Simulation summary

* zinc-blende AlSb: PBEsol coefficient of linear expansion at 300 K averaged over the three principal axes 3.948 ×10⁻⁶ K⁻¹, mean Gruneisen parameter ⟨γ⟩ (300 K) 0.495, molar heat capacity at constant pressure and 300 K 45.64 J/(mol K), 298.15 K entropy 66.54 J/(mol K) [expt.: linear thermal expansion coefficient 4 10⁻⁶/K (cubic), Grüneisen parameter 0.6 (high-temperature value, thermal expansion), heat capacity 48.4 J/(mol K) (273 K), standard entropy 15.53 cal/(mol K) (298 K)]
* ordered NaI0.25Cl0.75 [Pm-3m]: PET-OMAD-S (machine-learned potential) coefficient of linear expansion at 300 K averaged over the three principal axes 45.64 ×10⁻⁶ K⁻¹, mean Gruneisen parameter ⟨γ⟩ (300 K) 1.866, molar heat capacity at constant pressure and 300 K 52.10 J/(mol K), 298.15 K entropy 84.80 J/(mol K)
* hexagonal TiB2: PBEsol coefficient of linear expansion at 300 K averaged over the three principal axes 4.671 ×10⁻⁶ K⁻¹, mean Gruneisen parameter ⟨γ⟩ (300 K) 1.284, molar heat capacity at constant pressure and 300 K 43.71 J/(mol K), 298.15 K entropy 27.207 J/(mol K) [expt.: linear thermal expansion coefficient 8 10⁻⁶/K, heat capacity 10.58 cal/(mol K) (298 K), standard entropy 28.5 J/(mol K) (298.15 K)]
* Cu3AgI4 [P-43m]: PET-OMAD-S (machine-learned potential) coefficient of linear expansion at 300 K averaged over the three principal axes 11.03 ×10⁻⁶ K⁻¹, mean Gruneisen parameter ⟨γ⟩ (300 K) 1.006, molar heat capacity at constant pressure and 300 K 196.88 J/(mol K), 298.15 K entropy 377.60 J/(mol K)
* fluorite CdF2 [Fm-3m]: PET-OMAD-S (machine-learned potential) coefficient of linear expansion at 300 K averaged over the three principal axes 17.97 ×10⁻⁶ K⁻¹, mean Gruneisen parameter ⟨γ⟩ (300 K) 2.003, molar heat capacity at constant pressure and 300 K 69.72 J/(mol K), 298.15 K entropy 84.78 J/(mol K) [expt.: linear thermal expansion coefficient 22 10⁻⁶/K (fluorite, single crystal, 295 K), Grüneisen parameter 2.447 (fluorite, 295 K), heat capacity 66 J/(mol K) (298 K), standard entropy 77.4 J/(mol K) (single crystal, 298 K)]
* ordered YAs0.25P0.75 [Pm-3m]: PBEsol coefficient of linear expansion at 300 K averaged over the three principal axes 9.200 ×10⁻⁶ K⁻¹, mean Gruneisen parameter ⟨γ⟩ (300 K) 1.443, molar heat capacity at constant pressure and 300 K 46.54 J/(mol K), 298.15 K entropy 57.90 J/(mol K)
* galena (PbS): PET-OMAD-S (machine-learned potential) coefficient of linear expansion at 300 K averaged over the three principal axes 22.41 ×10⁻⁶ K⁻¹, mean Gruneisen parameter ⟨γ⟩ (300 K) 2.289, molar heat capacity at constant pressure and 300 K 50.70 J/(mol K), 298.15 K entropy 92.44 J/(mol K) [expt.: linear thermal expansion coefficient 19 10⁻⁶/K (cubic, single crystal), Grüneisen parameter 2 (NaCl type), heat capacity 49.6 J/(mol K) (galena, 273 K), standard entropy 91.2 J/(mol K) (298.15 K, evaluated compilation)]
* ilmenite-type MgGeO3 [R-3]: PET-OMAD-S (machine-learned potential) coefficient of linear expansion at 300 K averaged over the three principal axes 7.323 ×10⁻⁶ K⁻¹, in-plane (⊥ c) coefficient of linear thermal expansion at 300 K 7.522 ×10⁻⁶ K⁻¹, linear thermal expansivity along c at 300 K 6.927 ×10⁻⁶ K⁻¹, mean Gruneisen parameter ⟨γ⟩ (300 K) 1.231, molar heat capacity at constant pressure and 300 K 90.75 J/(mol K), 298.15 K entropy 72.25 J/(mol K) [expt.: linear thermal expansion coefficient 7.77 10⁻⁶/K (333 K, X-ray powder diffraction), linear thermal expansion coefficient 6.84 10⁻⁶/K (in the basal plane, 315 K, X-ray powder diffraction); MgGeO3 (phase not stated): standard entropy 70.5 J/(mol K) (298 K)]
* B2 RuAl: PBE coefficient of linear expansion at 300 K averaged over the three principal axes 8.499 ×10⁻⁶ K⁻¹, mean Gruneisen parameter ⟨γ⟩ (300 K) 1.860, molar heat capacity at constant pressure and 300 K 46.38 J/(mol K), 298.15 K entropy 52.70 J/(mol K)
* ZnCd3Te4 [P-43m]: PET-OMAD-S (machine-learned potential) coefficient of linear expansion at 300 K averaged over the three principal axes 9.107 ×10⁻⁶ K⁻¹, mean Gruneisen parameter ⟨γ⟩ (300 K) 0.932, molar heat capacity at constant pressure and 300 K 195.68 J/(mol K), 298.15 K entropy 364.16 J/(mol K)
* BaSrCl4 [P4/mmm]: PBEsol coefficient of linear expansion at 300 K averaged over the three principal axes 22.71 ×10⁻⁶ K⁻¹, mean Gruneisen parameter ⟨γ⟩ (300 K) 1.799, molar heat capacity at constant pressure and 300 K 149.88 J/(mol K), 298.15 K entropy 236.82 J/(mol K)
* xenotime-type LuPO4: PET-OMAD-S (machine-learned potential) coefficient of linear expansion at 300 K averaged over the three principal axes -1.224 ×10⁻⁶ K⁻¹, in-plane (⊥ c) coefficient of linear thermal expansion at 300 K -0.440 ×10⁻⁶ K⁻¹, linear thermal expansivity along c at 300 K -2.792 ×10⁻⁶ K⁻¹, mean Gruneisen parameter ⟨γ⟩ (300 K) -0.162, molar heat capacity at constant pressure and 300 K 103.98 J/(mol K), 298.15 K entropy 110.94 J/(mol K) [expt.: linear thermal expansion coefficient 6.44 10⁻⁶/K (zircon, 298 to 1273 K, average over axes, high-temperature XRD), linear thermal expansion coefficient 6 10⁻⁶/K (in the basal plane, 298 to 1273 K, high-temperature powder XRD), linear thermal expansion coefficient 7.2 10⁻⁶/K (along c, 298 to 1273 K, high-temperature powder XRD), heat capacity 99.72 J/(mol K) (298.15 K, fit to adiabatic and drop calorimetry), standard entropy 99.72 J/(mol K) (298.15 K, adiabatic calorimetry)]
* diamond-cubic Ge [Fd-3m]: PET-OMAD-S (machine-learned potential) coefficient of linear expansion at 300 K averaged over the three principal axes 5.424 ×10⁻⁶ K⁻¹, mean Gruneisen parameter ⟨γ⟩ (300 K) 0.610, molar heat capacity at constant pressure and 300 K 23.24 J/(mol K), 298.15 K entropy 32.95 J/(mol K) [expt.: linear thermal expansion coefficient 5.9 10⁻⁶/K (diamond, 300 K), Grüneisen parameter 0.77 (diamond), heat capacity 22.5 J/(mol K) (historical 1886 measurement), standard entropy 31.09 J/(mol K) (298.15 K, evaluated compilation)]
* Zr3ScRu4 [Im-3m]: PET-OMAD-S (machine-learned potential) coefficient of linear expansion at 300 K averaged over the three principal axes 7.533 ×10⁻⁶ K⁻¹, mean Gruneisen parameter ⟨γ⟩ (300 K) 1.681, molar heat capacity at constant pressure and 300 K 188.88 J/(mol K), 298.15 K entropy 243.60 J/(mol K)
* rock-salt LiBr [Fm-3m], pressure: 15 GPa: PBE coefficient of linear expansion at 300 K averaged over the three principal axes 13.21 ×10⁻⁶ K⁻¹, mean Gruneisen parameter ⟨γ⟩ (300 K) 1.392, molar heat capacity at constant pressure and 300 K 44.48 J/(mol K), 298.15 K entropy 53.36 J/(mol K) [expt.: LiBr (Fm-3m) at ambient pressure: linear thermal expansion coefficient 49.8 10⁻⁶/K (300 K), Grüneisen parameter 1.7 (298 K, thermal expansion), heat capacity 48.94 J/(mol K) (298.15 K), standard entropy 74.3 J/(mol K) (298 K)]
* Rh [Fm-3m]: PBEsol coefficient of linear expansion at 300 K averaged over the three principal axes 7.693 ×10⁻⁶ K⁻¹, mean Gruneisen parameter ⟨γ⟩ (300 K) 2.293, molar heat capacity at constant pressure and 300 K 24.68 J/(mol K), 298.15 K entropy 30.68 J/(mol K) [expt.: linear thermal expansion coefficient 8.1 10⁻⁶/K (293 to 323 K), Grüneisen parameter 2.3 (fcc, 293 K), heat capacity 5.98 cal/(mol K) (fcc, 298 K), standard entropy 7.53 cal/(mol K) (fcc)]
* rock-salt ScSe [Fm-3m]: PBEsol coefficient of linear expansion at 300 K averaged over the three principal axes 14.64 ×10⁻⁶ K⁻¹, mean Gruneisen parameter ⟨γ⟩ (300 K) 1.990, molar heat capacity at constant pressure and 300 K 49.22 J/(mol K), 298.15 K entropy 69.10 J/(mol K)
* V [Im-3m]: PBEsol coefficient of linear expansion at 300 K averaged over the three principal axes 8.007 ×10⁻⁶ K⁻¹, mean Gruneisen parameter ⟨γ⟩ (300 K) 1.530, molar heat capacity at constant pressure and 300 K 24.58 J/(mol K), 298.15 K entropy 30.01 J/(mol K) [expt.: linear thermal expansion coefficient 8.3 10⁻⁶/K (bcc, 296 to 373 K), Grüneisen parameter 1.29, heat capacity 25 J/(mol K) (bcc), standard entropy 28.9 J/(mol K) (bcc, 298 K)]
* chalcopyrite CuGaTe2: PET-OMAD-S (machine-learned potential) coefficient of linear expansion at 300 K averaged over the three principal axes 8.525 ×10⁻⁶ K⁻¹, mean Gruneisen parameter ⟨γ⟩ (300 K) 0.919, molar heat capacity at constant pressure and 300 K 96.64 J/(mol K), 298.15 K entropy 164.00 J/(mol K) [expt.: linear thermal expansion coefficient 6.9 10⁻⁶/K]
* NaI [Fm-3m]: PBEsol coefficient of linear expansion at 300 K averaged over the three principal axes 42.12 ×10⁻⁶ K⁻¹, mean Gruneisen parameter ⟨γ⟩ (300 K) 1.751, molar heat capacity at constant pressure and 300 K 52.20 J/(mol K), 298.15 K entropy 97.64 J/(mol K) [expt.: linear thermal expansion coefficient 48 10⁻⁶/K (NaCl type), Grüneisen parameter 1.71 (NaCl structure, from thermal data), heat capacity 54.4 J/(mol K) (289 to 372 K), standard entropy 98.5 J/(mol K) (298 K)]
* YLuV2O8 [I-4m2]: PET-OMAD-S (machine-learned potential) coefficient of linear expansion at 300 K averaged over the three principal axes 4.831 ×10⁻⁶ K⁻¹, mean Gruneisen parameter ⟨γ⟩ (300 K) 0.731, molar heat capacity at constant pressure and 300 K 228.1 J/(mol K), 298.15 K entropy 251.8 J/(mol K)
* rock-salt SrS [Fm-3m]: PBE coefficient of linear expansion at 300 K averaged over the three principal axes 14.48 ×10⁻⁶ K⁻¹, mean Gruneisen parameter ⟨γ⟩ (300 K) 1.491, molar heat capacity at constant pressure and 300 K 48.40 J/(mol K), 298.15 K entropy 69.88 J/(mol K) [expt.: linear thermal expansion coefficient 14 10⁻⁶/K (rock salt, 298 K), heat capacity 11.64 cal/(mol K) (293 K), standard entropy 16.3 cal/(mol K) (298.15 K, low-temperature calorimetry)]
* Mg3LuSc2 [P-3m1]: PET-OMAD-S (machine-learned potential) coefficient of linear expansion at 300 K averaged over the three principal axes 15.28 ×10⁻⁶ K⁻¹, mean Gruneisen parameter ⟨γ⟩ (300 K) 1.272, molar heat capacity at constant pressure and 300 K 144.00 J/(mol K), 298.15 K entropy 212.40 J/(mol K)
* ordered Mg3Sb0.5As1.5 [Cm]: PBEsol coefficient of linear expansion at 300 K averaged over the three principal axes 18.21 ×10⁻⁶ K⁻¹, mean Gruneisen parameter ⟨γ⟩ (300 K) 1.656, molar heat capacity at constant pressure and 300 K 119.75 J/(mol K), 298.15 K entropy 168.70 J/(mol K)